Sr5Ta4O15 in P-3m1 | r2SCANh | theoretical Eg 4.4 eV [lab value: band gap 4.51 eV (powder, optical absorption)]
ScPuO4 in R-3m | HSE06 hybrid DFT | theoretical Eg 2.6 eV
Ba3MgTe2S3 in Imm2 | HSE06 hybrid DFT | theoretical Eg 1.7 eV
La2B4O9 in P-1 | r2SCAN+rVV10 | theoretical Eg 5.4 eV